Calculated properties

HSE06+D3 predicts that CS14 (space group R-3m) (at 1 GPa) has a V/N of 25 A^3/atom. In experiments on CS14 (R-3m) at ambient pressure, the volume is 25.30 Å³/atom (diffraction).
r²SCAN+rVV10 predicts that CaGaGe (space group P6_3/mmc) has a V/N of 22 A^3/atom. Measurements on it find a volume of 22.31 Å³/atom (diffraction).
PBEsol predicts that Si3CS8 (space group C2) has a V/N of 24 A^3/atom.
r²SCAN gives Y3Ag3Au2 (space group P-62m) a V/N of 23 A^3/atom.